With PBE, we obtain for RbCrCl3 (C2/c) a theoretical direct band gap of 0.82 eV.
With HSE06, we obtain for CdCaNa2As2 (Pmc21) a theoretical direct band gap of 0.87 eV.
Calculations on MoCaBa3O7 (Cmcm) with r2SCAN yield a theoretical direct band gap of 2.00 eV.
Calculations on alpha-ZrNCl (Pmmn) with HSE06 yield a theoretical direct band gap of 2.89 eV. Experimentally, ZrNCl (R-3m) has a smallest direct gap of 3.4 eV (at an unstated temperature, by optical absorption).
With HSE06, we obtain for Lu2LiNaTe4 (R-3m) a theoretical direct band gap of 2.93 eV.
With HSE06, we obtain for TiLi3NaSe4 (P-43m) a theoretical direct band gap of 3.40 eV.
With HSE06, we obtain for K4Po3 (P63mc) a theoretical direct band gap of 1.20 eV.
With HSE06, we obtain for Sn2Ca3NaK (R3m) a theoretical direct band gap of 1.06 eV.